Li2ZnSnSe4 [Pc] / r2SCAN / least direct gap in r2SCAN, from whose bands the model starts: 2.09 eV [expt.: band gap 2.0 eV (powder, diffuse reflectance)]
Sr2Mg3CdAs4 [P3m1] / r2SCAN / least direct gap in r2SCAN, from whose bands the model starts: 1.46 eV
Ca2CSb [I4/mmm] / r2SCAN / least direct gap in r2SCAN, from whose bands the model starts: 1.28 eV